First-principles data

Nd2Zn4Ga2As7 in P-3m1 by r2SCAN meta-GGA => volume 23 Å³/atom
LuTe5 in P4/nmm by r²SCAN+rVV10 => volume 31 Å³/atom
Li2O in Fm-3m, under biaxial strain of +1.2% in the (111) plane by rigid-ion Morse (force field) => volume 8 Å³/atom; vs experimental value: unstrained Li2O (Fm-3m): volume 8.18 Å³/atom (diffraction)
KTaS3 in Pna21 by r²SCAN+rVV10 => volume 25 Å³/atom
NaRuHgAs in P4/nmm by DFT (PBEsol) => volume 21 Å³/atom
wurtzite AlN in P63mc by PBE+D4 => volume 10 Å³/atom; vs experimental value: volume 10.43 Å³/atom (diffraction)
SeBr in Aea2, under 4 GPa by rev-vdW-DF2 => volume 24 Å³/atom; vs experimental value: SeBr (Aea2) at ambient pressure: volume 31.48 Å³/atom (diffraction)
Ag2BaSnSe4 in I222 by DFT (PBE) => volume 29 Å³/atom; vs experimental value: volume 27.81 Å³/atom (298 K, diffraction)
Y2Se2S in Immm by r²SCAN+rVV10 => volume 27 Å³/atom
La3NiSb5 in P63/mcm by r2SCAN meta-GGA => volume 28 Å³/atom
monoclinic AgO by HSE06 hybrid DFT => volume 14 Å³/atom; vs experimental value: volume 13.25 Å³/atom (diffraction)
β-brass (CuZn) by DFT (PBEsol) => volume 12 Å³/atom; vs experimental value: volume 12.77 Å³/atom (diffraction)
cubic NaZnF3 by PET-OMAD-S (machine-learned potential) => volume 13 Å³/atom; vs experimental value: NaZnF3 (Pnma): volume 11.72 Å³/atom (293 K, diffraction)
MnRuF5 in C2/c by r2SCAN meta-GGA => volume 14 Å³/atom
Rb2Se3 in Cmc21 by r²SCAN+rVV10 => volume 33 Å³/atom; vs experimental value: volume 34.02 Å³/atom (diffraction)
NaAlTi2GeO8 in Cm by r2SCAN meta-GGA => volume 11 Å³/atom
LuScO3 in R3c by DFT (PBE) => volume 13 Å³/atom
PtS in P42/mmc by GFN1-xTB (tight binding) (remark: doubtful: it relaxed to a cell whose proportions differ from the given one's by over 8%) => volume 19 Å³/atom; vs experimental value: volume 18.36 Å³/atom (diffraction)
MgCd2Sb2 in P-3m1 by r²SCAN+rVV10 => volume 26 Å³/atom
MoAs in I41md by MS2 => volume 16 Å³/atom
InCrS3 in R3c by r2SCAN meta-GGA => volume 19 Å³/atom
CsIrH3 in P63/mmc by r2SCAN meta-GGA => volume 18 Å³/atom
Cu by r2SCAN meta-GGA => volume 11 Å³/atom; vs experimental value: volume 11.58 Å³/atom (diffraction)
Ni2H in R3m by r2SCAN meta-GGA => volume 8 Å³/atom
Tl in P63/mmc, under 1 GPa by r2SCAN meta-GGA => volume 29 Å³/atom; vs experimental value: Tl (P63/mmc) at ambient pressure: volume 28.04 Å³/atom (5 K, diffraction)
AlB2N2P in I-4m2, under biaxial strain of -2.4% in the (001) plane by PET-MAD-S 1.6 (machine-learned potential) => volume 9 Å³/atom
BaGa2As2 in P21/c by CHGNet 0.3.0 (machine-learned potential) => volume 27 Å³/atom; vs experimental value: volume 25.62 Å³/atom (200 K, diffraction)
Ra2IrH4 in P42/mnm by r2SCAN meta-GGA => volume 20 Å³/atom
MgCr3HfN5 in Cm by r2SCAN meta-GGA => volume 10 Å³/atom
gahnite (ZnAl2O4), under 3 GPa by rigid-ion Morse (force field) => volume 9 Å³/atom; vs experimental value: ZnAl2O4 (Fd-3m) at ambient pressure: volume 9.46 Å³/atom (diffraction)
MnCu4In in P63mc by r2SCAN meta-GGA => volume 14 Å³/atom
Ti2NbAl5 in P4/mmm by r2SCAN meta-GGA => volume 16 Å³/atom